orthorhombic Ru2Ir3Ag3 in Pmm2, cell parameters taken from Ru2Co3Ag3
functional: HSE12
calculated band gap E_g: 0.00 eV

post-perovskite magnesium metagermanate in Cmcm
functional: HSE06 hybrid DFT
calculated band gap E_g: 4.73 eV
lab value: MgGeO3 (Pbca): optical gap 5.68 eV (polycrystal, 295 K, diffuse reflectance)

trigonal CdPdTeO6 in P-31c
functional: HSE06 hybrid DFT
calculated band gap E_g: 3.33 eV

rhombohedral Lu2NiTiO6 in R-3
functional: HSE06 hybrid DFT
calculated band gap E_g: 4.46 eV

Ru3Ga in P63/mmc
functional: HSE06 hybrid DFT
calculated band gap E_g: 0.00 eV

monoclinic palladium pyrophosphate in C2/m
functional: HSE06 hybrid DFT
calculated band gap E_g: 2.77 eV

orthorhombic ErAuAl in Pnma
functional: r2SCAN meta-GGA
remark: 4f levels left out
calculated band gap E_g: 0.00 eV

monoclinic CuV2(NH3)2O6 in P2/c
functional: r2SCAN+U
calculated band gap E_g: 2.34 eV

trigonal SrRu2O6 in P-31m, (10-10) biaxial strain, ε = +1.6%
functional: r2SCAN+rVV10
calculated band gap E_g: 0.00 eV
lab value: unstrained SrRu2O6 (P-31m): band gap 0.4 eV (single crystal, 10 K, Ru L3 RIXS)

Cs2PdBr2F2 in Pmm2
functional: HSE06 hybrid DFT
calculated band gap E_g: 2.98 eV

chalcopyrite zinc silicon nitride, external pressure of 10 GPa
functional: GW (G₀W₀@r2SCAN)
calculated band gap E_g: 4.87 eV

B19 MoRh in Pmma
functional: r2SCAN+D3(BJ)-ATM
calculated band gap E_g: 0.00 eV
lab value: MoRh (phase not stated): band gap 0 eV (a metal, no gap)